Calculated properties

Compound; Symmetry; Functional; Heat of formation [eV per atom]; lab value
Y3Zr3TaN8; R-3m; DFT (r2SCAN); -1.82; -
Sr3Ta2TiO9; P-3m1; DFT (r2SCAN); -3.28; -
USiO4; I41/amd; r2SCAN+U; -3.41; formation enthalpy = -1970 kJ/mol (powder, 298 K, oxide melt solution calorimetry)
MgCd2ZnTe4; R3m; hybrid DFT (HSE06); -0.70; -